formula, source, unit-cell volume [Å³]
"C8H4F2INO (P-1, Z = 2, 90 K, diffraction)", experimental, 431
"LaMn2Si2 (I4/mmm, Z = 2, 295 K, powder X-ray diffraction)", experimental, 180
"Na3Bi (P63/mmc, Z = 2, powder, Debye-Scherrer X-ray diffraction)", experimental, 250
"NiBi (NiAs type (B8), P63/mmc, Z = 2)", experimental, 77
"KBe2BO3F2 (R32, hexagonal axes, 27 atoms per cell)", experimental, 318
"CeMg (CsCl type, Pm-3m, 2 atoms per cell, 298 K)", experimental, 59
"Mo3Si (β-W type, Pm-3n, 8 atoms per cell)", experimental, 117
"Sb2CS3NF11 (P-1, Z = 2, 123 K, diffraction)", experimental, 614
"K2PtCl6 (Fm-3m, 36 atoms per cell, 295 K, diffraction)", experimental, 928
"Cu (Fm-3m, 4 atoms per cell, diffraction)", experimental, 47
"Sc5Ir4Si10 (Sc5Co4Si10 type, P4/mbm, Z = 2)", experimental, 621
"Rb3Li2GaMo4O16 (I-42d, 104 atoms per cell, 296 K, diffraction)", experimental, 1670
"Mn2ScNbO6 (R3, hexagonal axes, 30 atoms per cell, synchrotron powder X-ray diffraction at room temperature)", experimental, 348
"Mn3Ge (Pm-3m, 4 atoms per cell, powder, X-ray Rietveld refinement)", experimental, 55
"Co4P4H23C4N4O17F (Cmcm, Z = 4, 295 K, diffraction)", experimental, 1980
"EuNi9In2 (YNi9In2 type, P4/mbm, 24 atoms per cell)", experimental, 329